Formula; Space group; System; Theory; Result; measured
cubic scandium sesquioxide; Ia-3, No. 206; fluorine–zirconium defect pair (F(O)–Zr(Sc)); HSE06 hybrid DFT; "pairing energy ((F(O)-Zr(Sc))[+2] formed from F(O)[+1] + Zr(Sc)[+1], positive = bound) -0.50 eV; pairing energy ((F(O)-Zr(Sc))[+1] formed from F(O)[+1] + Zr(Sc)[0], positive = bound) 0.02 eV; pairing energy ((F(O)-Zr(Sc))[0] formed from F(O)[+1] + Zr(Sc)[−1], positive = bound) 0.42 eV; pairing energy ((F(O)-Zr(Sc))[−1] formed from F(O)[0] + Zr(Sc)[−1], positive = bound) 0.20 eV; pairing energy ((F(O)-Zr(Sc))[−2] formed from F(O)[−1] + Zr(Sc)[−1], positive = bound) 0.05 eV"; -
Cu4AgAl3; Pmma, No. 51; -; r2SCAN meta-GGA; "average Bader charge of Cu -0.83 e; average Bader charge of Ag -0.55 e; average Bader charge of Al 1.28 e"; -
tetragonal dimanganese boride; -; -; r²SCAN+DMFT at 600 K with a fixed double counting; minimum of the magnetic-ion character at the VBM and at the CBM (DMFT, 0 if gapless or if the gap is set by a wide band) 0.00 %; -
Zn5FeScO8; R3m, No. 160; -; r²SCAN+U; "largest local moment 3.77 μ_B; magnetisation μ_0M 0.00 T; energy of the lowest non-ferromagnetic order relative to the ferromagnetic state -230 meV per magnetic atom"; -
MgZrCo4; F-43m, No. 216; -; HLE17; net spin moment 0.7 μ_B/atom; -
CaRhAl4Si2; P4/mmm, No. 123; -; r2SCAN meta-GGA; "principal EFG component V_zz at the Ca site 1.19 ×10²¹ V/m²; (V_xx − V_yy)/V_zz at the Ca site 0.00; magnitude of the Ca quadrupole coupling constant 1.17 MHz; highest Ca NQR frequency 0.252 MHz; principal EFG component V_zz at the Rh site -4.42 ×10²¹ V/m²; (V_xx − V_yy)/V_zz at the Rh site 0.00"; -
ordered LiHgP0.5Sb0.5; R3m, No. 160; -; HSE06 hybrid DFT; mean atomic volume 22 A^3/atom; -
CaAuGe; P6_3/mmc, No. 194; cell parameters taken from CaPtGe; r2SCAN meta-GGA; "average distance from each atom to its closest neighbor 2.702 Å; average nearest-neighbor distance at the 3-coordinate Au site 2.458 Å"; -
Sc3AuC; P-6; -; r2SCAN meta-GGA; "imaginary part of the interband dielectric function at 3 eV 7.9; imaginary part of the interband dielectric function at 5 eV 5.6"; -
ThNiSn; F-43m; -; r²SCAN+rVV10; formation energy from the elements -0.7 eV atom⁻¹; -
Ta2V4Zn3N3; C2/c, No. 15; -; r2SCAN meta-GGA; mean atomic volume 12 A^3/atom; -
PaNi3; P6_3/mmc, No. 194; -; r2SCAN meta-GGA; "G 52 GPa; Young's modulus 142 GPa"; -
Sc2Ru2Ga; P4/mbm, No. 127; -; r2SCAN meta-GGA; ρλ product along the least favorable axis 40.0 ×10⁻¹⁶ Ω m²; -
Mg2CdS3; Cmc2_1, No. 36; neutral missing sulfur atom (V(S)); r2SCAN meta-GGA; vacancy-induced change in total magnetic moment 0.00 μ_B; -
TiTa3B8; P6/mmm; -; r2SCAN meta-GGA; "C11 649 GPa; C12 111 GPa; C13 186 GPa; C33 461 GPa; C44 244 GPa"; -
Ni4Rh; I4/m, No. 87; (110) face; r2SCAN meta-GGA; specific surface energy 2.6 J/m2; -
β-magnesium molybdate; C2/m, No. 12; uniaxially strained by +4.5% along [100]; HSE06 hybrid DFT; theoretical bandgap 5.3 eV; unstrained MgMoO4 (C2/m): band gap = 4.97 eV (single crystal, optical absorption edge)
ordered Li0.5Na0.5IrO3; R3, No. 146; -; mBEEF; formation energy from the elements -1.1 eV atom⁻¹; -
HfZr2InC; P4/mmm, No. 123; -; r2SCAN meta-GGA; "Hf 5d orbital occupancy per atom 2.9; hafnium 5d band centre (filled states only, Fermi level at zero) -2.63 eV; Zr 4d orbital occupancy per atom 3.0; zirconium 4d band centre (filled states only, Fermi level at zero) -2.49 eV; In 5s orbital occupancy per atom 1.1; indium 5s band centre (filled states only, Fermi level at zero) -6.65 eV"; -
YUS4; C2/m; -; r²SCAN+rVV10 shifted to the HSE06 gap; "RI (long-wavelength limit) 2.45; high-frequency dielectric constant ε_∞ 6.01; 589 nm refractive index 2.64; optical anisotropy Δn in the long-wavelength limit 0.307; birefringence at 589 nm 0.379; direct absorption edge (α = 1 μm⁻¹) 2.79 eV"; -
HoPtAl; Pnma, No. 62; -; r2SCAN meta-GGA; mean atomic volume 19 A^3/atom; -
ZnPtRh2O6; Cmmm, No. 65; -; r2SCAN meta-GGA; "Zn 3d orbital occupancy per atom 9.9; zinc 3d band centre (filled states only, Fermi level at zero) -5.66 eV; Pt 5d orbital occupancy per atom 8.0; platinum 5d band centre (filled states only, Fermi level at zero) -3.36 eV; Rh 4d orbital occupancy per atom 7.1; rhodium 4d band centre (filled states only, Fermi level at zero) -2.80 eV"; -
AgNiF3; R-3c, No. 167; -; r²SCAN+U; "mean atoms-in-molecules (AIM) basin volume for Ag 17.8 Å3; mean atoms-in-molecules (AIM) basin volume for Ni 8.4 Å3; mean atoms-in-molecules (AIM) basin volume for F 11.6 Å3"; -
ordered Ba0.25Sr0.75CoO3; P1, No. 1; -; HSE06 hybrid DFT; theoretical smallest valence-to-conduction band separation at the same k-point 2.84 eV; -